- SnSe with 40% SnS, doped with 10^20.3 cm⁻³ Na, grown at 600 °C with anion share 0.9: HSE (33% exact exchange) acceptor transition level relative to the VBM 0.00236 eV
- LiIrGa3 intermetallic in #166: PBE mass density 6.89 g cm⁻³, energy relative to competing phases 108 meV atom⁻¹, cohesive energy of the solid 3.66 eV atom⁻¹, total DOS at the Fermi energy 0.38 per eV per atom
- B2 ScAg in #221: r2SCAN density of states within about 0.2 eV of the Fermi energy 0.712 states/eV per atom, ⟨vF⟩ 5.254 10⁵ m/s, intraband plasma frequency ωp (isotropic average) 5.369 eV, ρ0λ averaged over transport directions 9.927 10⁻¹⁶ Ω m²
- calcium iron oxide Ca2Fe2O5 in #46: PBEsol atomic volume 12.0 A^3/atom; vs experimental value: Ca2Fe2O5 (Pnma): volume 12.46 Å³/atom (300 K, diffraction)
- HfRe2 intermetallic in #194: r2SCAN mass density 17.83 g cm⁻³, energy relative to competing phases -127 meV atom⁻¹, cohesive energy of the solid 7.59 eV atom⁻¹, total DOS at the Fermi energy 0.67 per eV per atom
- Pd5SiBi in #123: r2SCAN magnetic moment per atom 0.00 Bohr magnetons per atom
- magnesite (MgCO3) in #167: PBE+D3(BJ) (remark: doubtful: it includes the strain energy of another functional's geometry) E_form -2.10 eV atom⁻¹; vs experimental value: formation enthalpy -1096 kJ/mol (298 K)
- Li3Rh intermetallic in #223: the learned potential PET-MAD, at its own relaxed structure and not DFT's V0 (MLIP-relaxed structure) 13.48 A^3/atom, formation energy from a machine learning potential at its own optimized geometries -0.002 eV atom⁻¹, formation energy with respect to competing phases, with relaxations and energies from the same ML interatomic potential 100 meV atom⁻¹
- AcTeS in I4/mmm: r2SCAN lowest plasma energy ħω_p over all polarisations 1.24 eV, planar-surface αs 43 %, daylight transmittance at a film thickness of 200 nm 17 %, intermediate principal plasma energy normalized to the largest 1
- niobium tin oxide NbSnO4 in #65, at 3 gigapascals: PBEsol a 6.758 angstrom, lattice constant b 6.871 angstrom, c lattice constant 3.084 angstrom, mass density 6.393 g cm⁻³, mean nearest-neighbour distance 2.025 angstrom, distance from niobium to the closest atom in its first coordination shell 1.986 angstrom
- beryllium palladium sulfide BePdS2 in #115: r2SCAN atomic volume 16.6 A^3/atom
- Bi2AlTe2Br5 in P-1: the learned potential PET-MAD, at its own relaxed structure and not DFT's V0 (MLIP-relaxed structure) 34.38 A^3/atom, formation energy from a machine learning potential at its own optimized geometries -0.835 eV atom⁻¹, formation energy with respect to competing phases, with relaxations and energies from the same ML interatomic potential 11 meV atom⁻¹
- Ba2PCl in #166: PBEsol a 4.588 angstrom, c lattice constant 22.33 angstrom, mass density 4.174 g cm⁻³, mean nearest-neighbour distance 3.189 angstrom; vs experimental value: a = 4.631, c = 22.71 Å (diffraction), density 4.01 g/cm³ (anti-α-NaFeO2 type)
- aluminum gallium nitride Al2GaN3 in #164: GW (G0W0@PBE) calculated band gap 4.24 eV; vs experimental value: Al2GaN3 (alloy, P63mc): band gap 4.87 eV (film, optical transmittance and reflectance)
- calcium lutetium rhodium silicide CaLuRh3Si in #166: r2SCAN mass density 9.09 g cm⁻³, energy relative to competing phases 2 meV atom⁻¹, cohesive energy of the solid 5.45 eV atom⁻¹, total DOS at the Fermi energy 0.47 per eV per atom
- SrGaSiH in P3m1, +1.2% biaxial strain in the (0001) plane: PBEsol G_VRH 43.93 GPa, Hill-averaged Young's modulus 102.3 GPa, elastic tensor component C11 143.0 GPa, elastic tensor component C12 29.21 GPa, elastic tensor component C13 22.32 GPa